{"compound": "Y2Ir2In", "space_group": "Immm, #71", "system": "(100) in-plane biaxial strain of +3%", "method": "DFT (r2SCAN)", "longest Ir–neighbour distance in the first coordination sphere [angstrom]": 3.471, "relative change in the (100) interplanar spacing [%]": -3.109}
{"compound": "Ta6NiRu", "space_group": "Pm-3, #200", "method": "DFT (r2SCAN)", "interband ε_2 at 3 eV": 19, "interband ε_2 at 5 eV": 9.5}
{"compound": "zincblende zinc sulfide", "system": "V_S-V_Zn", "method": "hybrid DFT (HSE06)", "remark": "shallow levels aren't counted", "most negative thermodynamically stable charge state [e]": -2}
{"compound": "monoclinic Ni4B3", "system": "at T = 300 K", "method": "DFT (r2SCAN)", "3rd-order/2nd-order force ratio in percent for thermal displacements with classical statistics": 17, "percentage share of four-phonon interactions in the scattering of heat-conducting phonons": 6, "coherences' conductivity κ_C as a percentage of total lattice thermal conductivity": 5}
{"compound": "barium magnesium fluoride", "space_group": "Cmcm, #63", "experimental value": "BaMgF4 (Cmc21): optical gap 9.5 eV (absorption onset from transmission and excitation spectra)", "method": "hybrid DFT (HSE06)", "computed lowest direct bandgap [eV]": 9.41, "computed E_gap with SO coupling [eV]": 9.38}
{"compound": "Mg2Si2As3P", "space_group": "C2", "method": "DFT (r2SCAN)", "formation energy per atom [eV/atom]": -0.45}
{"compound": "FeRh", "space_group": "R-3m", "experimental value": "FeRh (CsCl structure, Pm-3m): ordered moment 3 μB (for Fe, neutron scattering)", "method": "DFT (r2SCAN)", "largest sphere-integrated spin magnetisation [Bohr magnetons]": 3.14}
{"compound": "Ca6ZrO8", "space_group": "Fm-3m, #225", "method": "hybrid DFT (HSE06)", "ω_max(Γ) in HSE06 without LO-TO splitting [cm-1]": 619, "integrated molar absorption coefficient of the strongest IR line at the HSE06 level [km/mol per formula unit]": 5703, "volume-normalized sum of all IR mode intensities calculated with HSE06 [km/mol per Å³]": 49.35, "fraction of the total IR intensity in the strongest line (HSE06) [%]": 53, "HSE06 frequency of the most intense IR mode [cm-1]": 281}
{"compound": "Cs3YU2Se6", "space_group": "C2/m, #12", "method": "r2SCAN+rVV10", "electron effective mass m_n* (density of states) [mₑ]": 1.1, "electron effective density of states (Nc) at 300 K [per cm³]": 2.7e+19, "E(next same-spin CB) − E(lowest CB) [eV]": 0.22, "hole eff. mass [mₑ]": 24, "hole DOS mass m_dh [mₑ]": 14, "N_V (300 K) [per cm³]": 1.3e+21}
{"compound": "Ca2Rh2As", "space_group": "C2/c, #15", "method": "DFT (r2SCAN)", "electron occupation of the 4d subshell per rhodium atom": 8.7, "occupied Rh 4d band center relative to the Fermi level [eV]": -2.19, "electron occupation of the 4s subshell per arsenic atom": 1.7, "occupied As 4s band center relative to the Fermi level [eV]": -11.76, "electron occupation of the 4p subshell per arsenic atom": 3.8, "occupied As 4p band center relative to the Fermi level [eV]": -4.13}
{"compound": "In3AlPAs3", "space_group": "R3m, #160", "system": "+3% strain along [1-100], no Poisson relaxation", "method": "MACE-MPA-0 (machine-learned potential)", "remark": "without LO-TO splitting", "highest phonon wavenumber at q = 0 (without LO–TO splitting) [cm-1]": 320}
{"compound": "Ti6FeAl2", "space_group": "P-62m", "method": "DFT (r2SCAN)", "nearest-neighbour Ti–Fe distance [angstrom]": 2.41, "nearest-neighbour Ti–Al distance [angstrom]": 2.76}
{"compound": "ScZrGa6", "space_group": "P4/mmm, #123", "method": "DFT (r2SCAN)", "shear modulus of elasticity [GPa]": 36.6, "tensile modulus [GPa]": 97.2, "ν": 0.33, "ρ [g/cm^3]": 6.78, "inverse volume compressibility [GPa]": 94.2, "universal elastic anisotropy index": 0.12}
{"compound": "TbIrGe2", "space_group": "Immm, #71", "method": "DFT (r2SCAN)", "interband ε_2 at 0.5 eV": 47, "interband ε_2 at 0.75 eV": 27, "interband ε_2 at 1 eV": 24, "interband ε_2 at 1.25 eV": 19, "interband ε_2 at 1.5 eV": 15, "interband ε_2 at 2 eV": 14}
{"compound": "Ti4Mo2Fe7(01-15) slab", "space_group": "R-3m, #166", "method": "DFT (r2SCAN)", "γ_surf [J/m^2]": 2.67}
{"compound": "K2BiIrO6", "space_group": "Fm-3m, #225", "method": "DFT (r2SCAN)", "formation energy per atom [eV/atom]": -1.17}
{"compound": "Nb2O5-HfO2-La2O3 glass (40 mol% HfO2 and 20 mol% La2O3, balance Nb2O5)", "method": "r2SCAN+rVV10", "remark": "a learned potential made the glass", "constant-volume specific heat (harmonic approximation, 100 K) [J g⁻¹ K⁻¹]": 0.163, "constant-volume specific heat (harmonic approximation, 150 K) [J g⁻¹ K⁻¹]": 0.240, "constant-volume specific heat (harmonic approximation, 200 K) [J g⁻¹ K⁻¹]": 0.298, "constant-volume specific heat (harmonic approximation, 250 K) [J g⁻¹ K⁻¹]": 0.341, "constant-volume specific heat (harmonic approximation, 300 K) [J g⁻¹ K⁻¹]": 0.372, "constant-volume specific heat (harmonic approximation, 400 K) [J g⁻¹ K⁻¹]": 0.413}
{"compound": "cesium hexafluorozirconate", "space_group": "P-3m1, #164", "system": "H_i", "method": "DD-RSH-CAM", "ε(+1/-1) − E_v [eV]": 9.21, "E_c − ε(+1/-1) [eV]": 4.09}
{"compound": "YSc4As5", "space_group": "Immm, #71", "method": "DFT (r2SCAN)", "plasma energy [eV]": 2.38, "root-mean-square Fermi velocity [×10⁵ m/s]": 6.77, "ρλ [×10⁻¹⁶ Ω m²]": 59.7, "smallest principal plasma frequency [eV]": 2.36, "maximum plasma energy ħω_p [eV]": 2.40, "ρ_0λ along the best axis [×10⁻¹⁶ Ω m²]": 58.9}
{"compound": "Sc6C2O2N", "space_group": "C2/m, #12", "method": "DFT (r2SCAN)", "formation energy per atom [eV/atom]": -1.96}
{"compound": "MnFeHfN3", "space_group": "Pnma", "method": "DFT (r2SCAN)", "formation energy per atom [eV/atom]": -0.88}
{"compound": "Ta2RuPtSn2", "space_group": "I-42d, #122", "method": "DFT (r2SCAN)", "remark": "without LO-TO splitting", "highest phonon wavenumber at q = 0 (without LO–TO splitting) [cm-1]": 242}
{"compound": "BaSrAs", "space_group": "P3m1, #156", "method": "r2SCAN+rVV10", "formation energy per atom [eV/atom]": -1.05}
{"compound": "SrNiOS", "space_group": "P4/nmm", "system": "at 300 K", "method": "DFT (r2SCAN)", "phonon thermal conductivity along the a axis [W/m·K]": 7.2, "b-axis lattice thermal conductivity [W/m·K]": 7.2, "lattice thermal conductivity along the c axis [W/m·K]": 2.4}